Simulation summary

Formula & Space group & Theory & Remark & Result & observed \\
\hline
NaLi$_{2}$TaSe$_{4}$ & P$\bar{4}$2m & r2SCAN+rVV10 & - & first-order pressure coefficient of the electronic gap -91.3 meV/GPa; calculated derivative of the band gap with respect to ln V 0.90 eV; calculated derivative of the smallest direct gap with respect to ln V 0.86 eV; bulk modulus (K) 9.9 GPa & - \\
TiNbO$_{4}$ & P$\bar{1}$ & r2SCAN+U & - & first-order pressure coefficient of the electronic gap -23.0 meV/GPa; calculated derivative of the band gap with respect to ln V 4.43 eV; calculated derivative of the smallest direct gap with respect to ln V 4.43 eV; d ln μ/d ln V of the magnetic moment μ 0.23; bulk modulus (K) 193 GPa & - \\
KCeSiS$_{4}$ & P2$_{1}$/m & r2SCAN+rVV10 & - & first-order pressure coefficient of the electronic gap -19.5 meV/GPa; calculated derivative of the band gap with respect to ln V 0.55 eV; calculated derivative of the smallest direct gap with respect to ln V 0.56 eV; d ln μ/d ln V of the magnetic moment μ 0.04; bulk modulus (K) 27.9 GPa & - \\
RbGdO$_{2}$ & R$\bar{3}$m & r²SCAN & - & first-order pressure coefficient of the electronic gap -5.8 meV/GPa; calculated derivative of the band gap with respect to ln V 0.47 eV; calculated derivative of the smallest direct gap with respect to ln V 0.52 eV; d ln μ/d ln V of the magnetic moment μ 0.01; bulk modulus (K) 82.4 GPa & - \\
β-ZrI$_{2}$ & - & r2SCAN+rVV10 & - & first-order pressure coefficient of the electronic gap -30.7 meV/GPa; calculated derivative of the band gap with respect to ln V 0.71 eV; calculated derivative of the smallest direct gap with respect to ln V 1.01 eV; bulk modulus (K) 23.2 GPa & - \\
Cs$_{2}$V$_{4}$O$_{9}$ & P4$_{2}$/m & r2SCAN+U & - & first-order pressure coefficient of the electronic gap -1.0 meV/GPa; calculated derivative of the band gap with respect to ln V 0.04 eV; calculated derivative of the smallest direct gap with respect to ln V 0.04 eV; d ln μ/d ln V of the magnetic moment μ 0.11; bulk modulus (K) 41.5 GPa & - \\
Hf$_{2}$ON$_{2}$ & P1 & r²SCAN & - & first-order pressure coefficient of the electronic gap -5.5 meV/GPa; calculated derivative of the band gap with respect to ln V 1.23 eV; calculated derivative of the smallest direct gap with respect to ln V 0.72 eV; bulk modulus (K) 225 GPa & - \\
Na2ZnGeO4 & Pc & r²SCAN & - & first-order pressure coefficient of the electronic gap 39.1 meV/GPa; calculated derivative of the band gap with respect to ln V -2.96 eV; calculated derivative of the smallest direct gap with respect to ln V -2.36 eV; bulk modulus (K) 75.8 GPa & - \\
C$_{7}$H$_{3}$Cl$_{2}$NO$_{4}$ & P$\bar{1}$ & r2SCAN+rVV10 & - & first-order pressure coefficient of the electronic gap -132 meV/GPa; calculated derivative of the band gap with respect to ln V 1.73 eV; calculated derivative of the smallest direct gap with respect to ln V 1.81 eV; bulk modulus (K) 13.1 GPa & - \\
Sn$_{2}$SeS$_{3}$ & R$\bar{3}$m & r2SCAN+rVV10 & - & first-order pressure coefficient of the electronic gap -177 meV/GPa; calculated derivative of the band gap with respect to ln V 4.26 eV; calculated derivative of the smallest direct gap with respect to ln V 4.64 eV; bulk modulus (K) 24.1 GPa & - \\
YVS$_{3}$ & Pnma & r²SCAN & - & first-order pressure coefficient of the electronic gap 0.7 meV/GPa; calculated derivative of the band gap with respect to ln V -0.06 eV; calculated derivative of the smallest direct gap with respect to ln V 1.53 eV; d ln μ/d ln V of the magnetic moment μ 0.22; bulk modulus (K) 88.5 GPa & - \\
SrYAl3O7 & Cmm2 & r²SCAN & - & first-order pressure coefficient of the electronic gap 31.6 meV/GPa; calculated derivative of the band gap with respect to ln V -3.73 eV; calculated derivative of the smallest direct gap with respect to ln V -3.67 eV; bulk modulus (K) 118 GPa & - \\
ZnInGaSe4 & I-4 & r2SCAN+rVV10 & - & first-order pressure coefficient of the electronic gap 40.0 meV/GPa; calculated derivative of the band gap with respect to ln V -1.74 eV; calculated derivative of the smallest direct gap with respect to ln V -1.74 eV; bulk modulus (K) 43.6 GPa & - \\
NaLiO2 & P63/mmc & r²SCAN & - & first-order pressure coefficient of the electronic gap 30.6 meV/GPa; calculated derivative of the band gap with respect to ln V -2.11 eV; calculated derivative of the smallest direct gap with respect to ln V -2.11 eV; bulk modulus (K) 69.1 GPa & - \\
Nd$_{3}$MnGaS$_{7}$ & P6$_{3}$ & r²SCAN & 4f levels left out; 4f moments left out & first-order pressure coefficient of the electronic gap -3.8 meV/GPa; calculated derivative of the band gap with respect to ln V 0.23 eV; calculated derivative of the smallest direct gap with respect to ln V 0.31 eV; d ln μ/d ln V of the magnetic moment μ 0.16; bulk modulus (K) 60.6 GPa & - \\
Mg$_{2}$Sn$_{2}$AsP$_{3}$ & C2 & r2SCAN+rVV10 & - & first-order pressure coefficient of the electronic gap 84.4 meV/GPa; calculated derivative of the band gap with respect to ln V -5.22 eV; calculated derivative of the smallest direct gap with respect to ln V -5.22 eV; bulk modulus (K) 61.9 GPa & - \\
BaMn$_{3}$Fe$_{3}$O$_{11}$ & Cmcm & r2SCAN+U & - & first-order pressure coefficient of the electronic gap 8.0 meV/GPa; calculated derivative of the band gap with respect to ln V -1.46 eV; calculated derivative of the smallest direct gap with respect to ln V -1.58 eV; d ln μ/d ln V of the magnetic moment μ 0.28; bulk modulus (K) 182 GPa & - \\
YVO$_{4}$ & P4/nbm & r²SCAN & - & first-order pressure coefficient of the electronic gap 0.5 meV/GPa; calculated derivative of the band gap with respect to ln V -0.08 eV; calculated derivative of the smallest direct gap with respect to ln V -0.08 eV; bulk modulus (K) 151 GPa & YVO4 (I41/amd): pressure slope of the gap 18.7 meV/GPa (by optical absorption, on a single crystal), bulk modulus 138 GPa \\
α-MgCl2 & R-3m & r2SCAN+rVV10 & - & first-order pressure coefficient of the electronic gap 11.5 meV/GPa; calculated derivative of the band gap with respect to ln V -0.23 eV; calculated derivative of the smallest direct gap with respect to ln V -0.23 eV; bulk modulus (K) 19.9 GPa & - \\
AgCoF$_{5}$ & C2/c & r2SCAN+U & - & first-order pressure coefficient of the electronic gap -22.3 meV/GPa; calculated derivative of the band gap with respect to ln V 0.74 eV; calculated derivative of the smallest direct gap with respect to ln V 0.37 eV; d ln μ/d ln V of the magnetic moment μ -0.05; bulk modulus (K) 33.2 GPa & - \\
Sr$_{2}$HfSnO$_{6}$ & Fm$\bar{3}$m & r²SCAN & - & first-order pressure coefficient of the electronic gap 65.4 meV/GPa; calculated derivative of the band gap with respect to ln V -11.2 eV; calculated derivative of the smallest direct gap with respect to ln V -11.2 eV; bulk modulus (K) 172 GPa & - \\
BiGaTeO$_{6}$ & P312 & r²SCAN & - & first-order pressure coefficient of the electronic gap 14.0 meV/GPa; calculated derivative of the band gap with respect to ln V -2.05 eV; calculated derivative of the smallest direct gap with respect to ln V -0.91 eV; bulk modulus (K) 147 GPa & - \\
InGaSe$_{3}$ & P6$_{1}$ & r2SCAN+rVV10 & - & first-order pressure coefficient of the electronic gap 41.6 meV/GPa; calculated derivative of the band gap with respect to ln V -1.39 eV; calculated derivative of the smallest direct gap with respect to ln V -1.39 eV; bulk modulus (K) 33.4 GPa & - \\
InGa$_{3}$N$_{4}$ & P$\bar{4}$3m & r²SCAN & - & first-order pressure coefficient of the electronic gap 30.7 meV/GPa; calculated derivative of the band gap with respect to ln V -5.50 eV; calculated derivative of the smallest direct gap with respect to ln V -5.50 eV; bulk modulus (K) 179 GPa & - \\